Task: estimate the PBEsol result for neutral selenium on the silicon site in Sr5Si2Se (No. 123) (32-site supercell).
Answer: density of electronic states g(E) within roughly 0.4 eV on either side of the Fermi level 0.541 states/eV per atom

Task: estimate the PBEsol, from the optical spectrum result for yttrium hypocarbide (Y2C) (No. 166) (wavelength: 633, thickness: 10).
Answer: intraband plasma energy ħω_p 2.68 eV

Task: estimate the r²SCAN result for V2WRu2Si (vanadium tungsten ruthenium silicide) (No. 164).
Answer: atomic volume 13.3 A^3/atom

Q: What does r2SCAN+U+rVV10 give for CoO3H3 (No. 4)?
A: The D_calc is 3.83 g/cc and the energy above the convex hull of competing phases is 1 meV atom⁻¹.
Experiment gives CoO3H3 (phase not stated) a density of 4.46 g/cm³.

Task: estimate the r²SCAN result for LiBiCl4 (lithium bismuth chloride) (No. 88).
Answer: atomic volume 23.8 A^3/atom

Task: estimate the PBE result for hexagonal vanadium diboride.
Answer: density of electronic states g(E) within roughly 0.2 eV on either side of the Fermi level 0.420 states/eV per atom and mean magnitude of the group velocity on the Fermi surface 4.777 10⁵ m/s

Task: estimate the PET-OMat-S (machine-learned potential) result for ordered Sc0.5In0.5N (No. 123) (ε_biax = -3% in the (001) plane).
Answer: strain energy per atom 25.40 meV atom⁻¹ and mean in-plane normal stress in the tension-positive convention -11.99 GPa

Task: estimate the r2SCAN, of the electrons alone, at long wavelengths result for SrAlHO2 (Ima2).
Answer: optical index n 1.954 and birefringence δ 0.096

Q: What does r2SCAN+rVV10 give for zirconium nitride iodide (ZrNI) (No. 14)?
A: The energy above the convex hull of competing phases is -132 meV atom⁻¹.

Task: estimate the r²SCAN result for Li4RhGe (lithium rhodium germanide) (No. 71).
Answer: net magnetization 0.00 μ_B/atom

Q: What does r2SCAN+rVV10 give for Cs5Lu3Cr2S10 (cesium lutetium chromium sulfide) (No. 12)?
A: The atomic volume is 25.5 A^3/atom.

Task: estimate the r²SCAN result for Sn2GeSiO8 (P2/m).
Answer: calculated maximum gap around the Fermi energy 2.191 eV and calculated energy gap between occupied and unoccupied states 2.191 eV

Q: What does r²SCAN give for LaAu2GeSi (I4mm)?
A: The atomic volume is 20.3 A^3/atom.

Task: estimate the r²SCAN result for zircon-type yttrium vanadate.
Answer: m*_DOS,e 1.22 m_0, smallest principal value of the conduction-band effective mass tensor 1.02 m_0, electron effective mass in the heaviest direction 1.39 m_0, energy separation to the next conduction band at the CBM 0.72 eV, hole DOS mass 5.99 m_0 and hole effective mass in the lightest direction 3.45 m_0

Task: estimate the PBE result for rock-salt potassium bromide (No. 225).
Answer: atomic volume 37.6 A^3/atom
As measured, KBr (Fm-3m) has a volume of 35.94 Å³/atom (diffraction).

Q: What does HSE06 give for Tm2LiPS2 (No. 160) (remark: 4f levels left out)?
A: The calculated smallest direct gap is 2.51 eV.

Q: What does r²SCAN give for OsK2O2Cl4 (No. 139)?
A: The D_calc is 3.44 g/cc, the energy above the convex hull of competing phases is 11 meV atom⁻¹ and the cohesive energy Ec is 3.78 eV/atom.
Experimentally, it has a density of 3.42 g/cm³.

Task: estimate the r²SCAN result for CrTlGeS4 (No. 10).
Answer: largest principal effective mass of holes 2.12 m_0, energy separation between the highest and second-highest valence bands at the VBM k-point 0.18 eV, minimum energy separation to the next conduction band for states near the CBM 0.85 eV and minimum energy spacing between the highest and second-highest valence bands near the band edge 0.08 eV

Task: estimate the PBEsol result for rock-salt scandium monoarsenide.
Answer: atomic volume 19.8 A^3/atom
When it is measured, the volume is 20.39 Å³/atom (diffraction).

Q: What does PBEsol give for ThAu2Pb (Fm-3m)?
A: The logarithmic average phonon frequency ω_log is 5.7 meV, the defect-free London length λL is 45 nm, the ξ0 (clean limit) is 6436 nm and the product λ⟨ω²⟩ of EPC constant and mean square phonon frequency is 22 meV².

Task: estimate the at 0 K, r2SCAN result for Na3HSe2 (No. 161).
Answer: maximum clamped Pockels coefficient r^S 9.92 pm/V, maximum n³r (clamped) 84.9 pm/V and clamped (n³r/ε)_max with ε along the field 7.45 pm/V

Q: What does HSE06 give for Li2SrGeO4 (I-42m)?
A: The calculated smallest direct gap is 6.14 eV, the D_calc is 4.21 g/cc and the energy above the convex hull of competing phases is 8 meV atom⁻¹.

Task: estimate the PBEsol result for AlB2-type lutetium diboride.
Answer: cell parameter a 3.216 Å, cell length c 3.657 Å, D_calc 9.967 g/cc, nearest-neighbor distance averaged over all atoms 2.106 Å and Lu–neighbour distance averaged over the 12 closest atoms 2.606 Å
When it is measured, a = 3.246, c = 3.704 Å (hexagonal) and the density is 9.76 g/cm³ (AlB2 type, calculated from lattice constants).

Q: What does PBEsol give for hafnium germanate (HfGeO4) (No. 88) ((001)-plane biaxial strain: +3%, cell clamped out of plane)?
A: The mean in-plane normal stress in the tension-positive convention is 16.03 GPa.

Q: What does r²SCAN give for Ca3GaAs3 (calcium gallium arsenide) (No. 62)?
A: The D_calc is 4.01 g/cc, the energy above the convex hull of competing phases is -22 meV atom⁻¹ and the cohesive energy Ec is 3.73 eV/atom.
Measurements on it find a density of 4.02 g/cm³ (orthorhombic, calculated from X-ray cell).

Task: estimate the r²SCAN result for intermetallic BaCaSn (No. 139).
Answer: maximum local moment m_max 0.17 μB, volume magnetization μ0M 0.00 T, absolute value of the spin polarization at EF 0.0 % and ferromagnetic stabilization energy relative to the lowest competing magnetic order -10 meV per magnetic atom

Q: What does PBEsol give for Sc2InN3 (I4/mmm)?
A: The Hill shear modulus is 131.9 GPa, the E_VRH is 324.1 GPa, the elastic tensor component C11 is 398.7 GPa, the elastic tensor component C12 is 85.59 GPa and the elastic tensor component C13 is 122.6 GPa.

Task: estimate the HSE with exchange set by host (25% Si, 33% Ge) result for Si, doped with 10^20.2 cm⁻³ B, grown at 1100 °C.
Answer: log10 hole carrier concentration (cm-3) 20.20, acceptor ionization energy EA 0.0283 eV and supersaturation Δμ 0.381 eV

Task: estimate the r²SCAN result for Na2ZnTiO4 (sodium zinc titanium oxide) (No. 13).
Answer: formation energy per atom -2.37 eV/atom

Q: What does PBEsol give for VZr2CN2 (No. 107) (remark: doubtful)?
A: The lowest zone-centre optic mode frequency (negative when imaginary) is 69.65 cm^-1.

Q: What does r2SCANh give for ZnBa3Sb2O9 (No. 194)?
A: The formation energy per atom is -2.33 eV/atom.

Task: estimate the r2SCAN, with polar phonons by Feynman's polaron result for Ge2O3S (No. 5).
Answer: mp* (large electron polaron) 0.600 m_0